DFT results

Zr3HfN4 in P4/mmm by DFT (PBEsol) -> min. optical phonon freq. at Γ (imag. as negative) 122.7 cm^-1, phonon-limited basal-plane resistivity at 300 K 11.55 μΩ·cm, phonon-limited resistivity along the c axis at 300 K 12.57 μΩ·cm, dimensionless electron–phonon coupling λel-ph 0.688, electron MFP at 300 K 5.973 nm
ZrSSe, sheet, two layers, turned 180°, S over Zr by HSE06@PBE -> calculated minimum vertical band gap 2.221 eV
C in Fmmm, substitutional P dopant, 1 out of 48 by rVV10 (remark: doubtful: the moment doesn't fit the electron count, so bands are partly filled on this k-mesh) -> net spin magnetic moment per cell 0.556 Bohr magnetons, largest on-site spin moment 0.035 Bohr magnetons
MoO3 in R-3c by r2SCAN meta-GGA -> atomic volume 13 Å³ per atom [experimental value: MoO3 (Pnma): volume = 12.68 Å³/atom (diffraction)]
SbI3Cl8 in P-1 by r2SCAN+rVV10 -> crystallographic density Dx 3.50 g/cm3, energy above the convex hull of competing phases -14 meV per atom, E_coh 2.07 eV/atom
500 °C-grown InSe + 20% GaSe alloy (anion share 1, Cd dopant at 10^17 atoms/cm³) by r2SCAN -> log10 of the free hole concentration p in cm⁻³ 16.92, log₁₀ of the concentration of compensating charges in cm⁻³ 12.72, dopant chemical potential relative to saturation 0.0692 eV
SrNi2GeP in P4/nmm by r2SCAN meta-GGA -> crystallographic density Dx 6.06 g/cm3, E_coh 4.36 eV/atom, total density of states (TDOS) at EF 0.603 per eV per atom
IrO2 in P42/mnm, under biaxial strain of -2.4% in the (001) plane by DFT (PBEsol) -> unit-cell edge length a 4.364 angstrom, lattice constant c 3.202 angstrom, crystallographic density Dx 12.21 g/cm3, average nearest-neighbor distance 1.923 angstrom, smallest first-neighbour distance of iridium 1.923 angstrom, maximum first-shell Ir–neighbour separation r_max 1.979 angstrom [experimental value: unstrained IrO2 (rutile, P42/mnm): a = 4.49, c = 3.14 Å; unstrained IrO2 (tetragonal, P42/mnm): density = 11.7 g/cm³ (298 K)]
Zn2CaO3 in I4/mmm by rigid-ion Morse (force field) -> Voigt–Reuss–Hill shear modulus 48.70 GPa, VRH-averaged elastic modulus E 130.9 GPa, C11 234.6 GPa, C12 94.30 GPa, C13 80.91 GPa, C33 278.2 GPa
K3AuPo2 in R-3c by r2SCAN+rVV10 -> formation enthalpy -0.8 eV/atom
Ga2Ru3Ge3 in P-4n2 by r2SCAN meta-GGA -> crystallographic density Dx 9.23 g/cm3, energy above the convex hull of competing phases 1 meV per atom, E_coh 4.89 eV/atom
ScBiO3 in Pnma, temperature: 300 by r2SCAN meta-GGA -> largest principal value of the r2SCAN BTE lattice thermal conductivity tensor at 300 K 2.80 W/(m K), minimum principal component of κph(300 K) from the BTE at the r²SCAN level 2.71 W/(m K), max/min LTC anisotropy at 300 K (DFT-r2SCAN + BTE) 1.03, directionally averaged lattice thermal conductivity κl at 300 K for a monoisotopic composition (Peierls–Boltzmann equation, r2SCAN) 2.74 W/(m K), mode-averaged phonon linewidth normalized by frequency at 300 K with the r2SCAN meta-GGA 4.1 %, r2SCAN coherence fraction κC/(κP + κC) at 300 K 20 %
Eu2I3Cl in Pmc21 by r2SCAN+rVV10 -> compression modulus 32 GPa
BAlN2 in Pmc21 by DFT (PBEsol) -> min. optical phonon freq. at Γ (imag. as negative) 251.3 cm^-1, κl,avg (300 K) 71.79 W/(m K), direction-averaged lattice contribution to the thermal conductivity at 300 K with every element isotopically pure 72.97 W/(m K)
hexagonal LaCl3 in P63/m by RPBE -> calculated bandgap 3.5 eV [experimental value: optical gap = 6.53 eV (10 K, luminescence excitation spectrum)]
B2 AuZn in Pm-3m by DFT (PBEsol) -> calculated bandgap 0.0 eV [experimental value: band gap = 0 eV (CsCl type, a metal, no gap)]